Computed values

With r2SCAN+rVV10, we obtain for CaMg2At6 in C2/m a number of electrons in occupied 6p states per At atom of 5.6 and a centre of gravity of the occupied At 6p states with respect to the top of the valence band of -1.49 eV. Calculations on AgZrGe2O7 in C2 with r2SCAN meta-GGA yield a density of states effective mass for electrons of 6.9 m₀, a CB effective density of states at 300 K of 4.5e+20 cm⁻³, an energy separation to the next conduction band of the same spin of 3.59 eV, a hole effective mass m_h* of 4.7 m₀, a density-of-states mass m_d* for holes of 4.5 m₀ and a VB effective density of states at 300 K of 2.4e+20 cm⁻³. With r2SCAN with HSE06 band edges, we obtain for the interface between VSi2 and InAs(110) (remark: this method failed a lab check: a barrier's change between two contacts on one III–V crystal; this method failed a lab check: a barrier's change between two nitrides or other such compounds on Si or Ge) an n-type Schottky barrier of -0.65 eV and a p-type Schottky barrier of 0.90 eV. Calculations on 1T-palladium ditelluride (ε_[11-20] = +1%, uniaxial) with MS1 yield a V/N of 24.0 A^3/atom. Experiment gives unstrained PdTe2 (P-3m1) a volume of 23.90 Å³/atom (113 K, diffraction). With DD-r2SCANH with spin-orbit coupling, we obtain for BeGeAs2 in I-42d an E_g^dir − E_g (DD-r2SCANH) of 0.46 eV. With HSE12, we obtain for Si5Ge6C in Pm a V/N of 19.5 A^3/atom. Calculations on La6Sn2AsTe3 in C2/m with r2SCAN+rVV10 yield a Te 5s projected DOS at the Fermi level (states/eV per Te atom) of 0.001 and a Te 5p projected DOS at the Fermi level (states/eV per Te atom) of 0.047. Calculations on cobalt disilicide in Cmce with r2SCAN meta-GGA yield a ρλ product along the least favorable axis of 61.1 ×10⁻¹⁶ Ω m². Calculations on D022 tantalum trialuminide with r2SCAN meta-GGA yield an Im ε_inter at ħω = 0.5 eV of 6.7, an Im ε_inter at ħω = 0.75 eV of 11, an Im ε_inter at ħω = 1 eV of 12, an Im ε_inter at ħω = 1.25 eV of 14, an Im ε_inter at ħω = 1.5 eV of 15 and an Im ε_inter at ħω = 2 eV of 31. Calculations on Zn3Ga2Cr12S24 in I-4m2 with r2SCAN meta-GGA yield a root-mean-square displacement of Zn along one axis at 298 K of 0.088 Å, a root-mean-square displacement of Ga along one axis at 298 K of 0.079 Å, a root-mean-square displacement of Cr along one axis at 298 K of 0.075 Å and a root-mean-square displacement of S along one axis at 298 K of 0.078 Å. With r2SCAN shifted to the HSE06 gap, we obtain for Ba2CuTeO6 in I4/mmm a n_∞ of 2.09, a high-frequency dielectric constant of 4.36, a real part of the complex refractive index at 589 nm of 2.19, a long-wavelength Δn of 0.133, a birefringence Δn at 589 nm of 0.181 and an Abbe no. of 12. With HSE06 hybrid DFT, we obtain for Ag2NiNpO6 in R-3 a calculated bandgap E_g for a single spin orientation of 2.51 eV. Calculations on V2RuIr5 in Pbam with r2SCAN meta-GGA yield a density of electronic states at ε_F of 0.59 per eV per atom. Calculations on SrBiO3 in R-3 with r2SCAN meta-GGA yield a Drude plasma frequency of 0.51 eV, a r.m.s. Fermi speed of 1.94 ×10⁵ m/s, a ρ_0λ product of 371 ×10⁻¹⁶ Ω m², a min. plasma freq. of 0.07 eV, a maximum plasma frequency of 0.62 eV and a ρλ along the most favorable axis of 249 ×10⁻¹⁶ Ω m². With r2SCAN+rVV10, we obtain for K2TlInCl4 in P2/m a Bader volume averaged over K sites of 21.0 Å3, a Bader volume averaged over Tl sites of 32.4 Å3, a Bader volume averaged over In sites of 31.5 Å3 and a Bader volume averaged over Cl sites of 35.9 Å3. Calculations on BaSr2 in Cmcm with r2SCAN meta-GGA yield an elastic constant C44 of 6.2 GPa, an elastic constant C55 of 6.0 GPa and an elastic constant C66 of 6.5 GPa. With r2SCAN+rVV10, we obtain for Ta2MnS2Se4 in P3m1 (remark: doubtful: the cells may be in different spin or electronic states, so their differences needn't come from the stated change) a DOS within ~0.2 eV of E_F of 0.365 states/eV per atom and a spin polarisation in the vicinity of the Fermi level of -7.91 %. With r2SCAN meta-GGA, we obtain for MgTa2N4 in Cmcm an enthalpy of formation of -1.21 eV atom⁻¹. With r2SCAN+rVV10, we obtain for CaLa2HfAs4 in P2/m an elastic constant C11 of 142 GPa, an elastic constant C12 of 39.7 GPa, an elastic constant C13 of 54.1 GPa, an elastic constant C22 of 136 GPa, an elastic constant C23 of 52.8 GPa and an elastic constant C33 of 125 GPa. With r2SCAN meta-GGA, we obtain for Sc2Rh5B2P in P4/mbm a number of electrons in occupied 3p states per P atom of 3.5 and a centroid of the occupied P 3p PDOS (E_F = 0) of -5.19 eV. With r2SCAN meta-GGA, we obtain for LiAg2Al3O6 in C2/m a V/N of 10.6 A^3/atom. With r2SCAN with HSE06 band edges, we obtain for v_{Ba} in Ba2CaPd3O6 in Fmmm (8h position, fractional coordinates 0, 0.23, 0, optimal growth conditions for forming this defect) (remark: further charges may be stable) an E_f(q = -1, E_F = E_VBM) of 3.60 eV and an E_f(q = -2, E_F = E_VBM) of 4.16 eV. Calculations on Tl3LaTb2Se6 in C2/m with r2SCAN+rVV10 (remark: 4f levels left out) yield an energy above hull (E_hull) of 4 meV/atom, a mass density of 7.21 g cm⁻³ and an E_form (SOC) of -1.583 eV atom⁻¹. With r2SCANh, we obtain for Zn26AuO27 in I4/mmm (remark: the magnetic order is undecided) a net magnetization of 0.02 μB per atom. With r2SCAN meta-GGA, we obtain for K2Cu(SeO3)2 in C2/m a ΔE to next VB (same spin) of 0.10 eV. Calculations on p-type conduction in SrP3 in C2/m with HSE06 + spin-orbit coupling yield a S at carrier concentration 1e+18 cm⁻³ and T = 600 K of 225 μV K⁻¹, a S at carrier concentration 1e+19 cm⁻³ and T = 600 K of 320 μV K⁻¹, a S at carrier concentration 1e+20 cm⁻³ and T = 600 K of 156 μV K⁻¹ and a S at carrier concentration 1e+21 cm⁻³ and T = 600 K of 31 μV K⁻¹. With r2SCAN meta-GGA, we obtain for SnOF2 in P2_1 an elastic constant C44 of 39.4 GPa, an elastic constant C55 of 38.3 GPa, an elastic constant C66 of 71.5 GPa, an elastic constant C15 of 15.6 GPa, an elastic constant C25 of 18.5 GPa and an elastic constant C35 of 24.7 GPa. With DD-RSH-CAM, we obtain for Li on Ca's site in Ca2Al2Sn2O9 in Pbcn (remark: further charges may be stable) an E(-1/0) - E_VBM of 2.69 eV and an E_CBM - E(-1/0) of 3.97 eV. Calculations on YNi6Ga4 in P-6m2 with r2SCAN meta-GGA yield a shortest Ni–Ga distance of 2.36 Å and a shortest Y–Ga distance of 2.99 Å. With r2SCAN meta-GGA, we obtain for CaPtP in P2_13 a Ca 3d projected DOS at the Fermi level (states/eV per Ca atom) of 0.15, a Pt 5d projected DOS at the Fermi level (states/eV per Pt atom) of 0.13 and a P 3p projected DOS at the Fermi level (states/eV per P atom) of 0.17. With SG4, we obtain for SrCaNBr in P-3m1 (in the unit cell of SrCaNI) (remark: without LO-TO splitting) a highest optical phonon frequency at Γ of 422 1/cm. With SOGGA, we obtain for Ti2Pt in I4/mmm a DOS within ~0.4 eV of E_F of 0.738 states/eV per atom.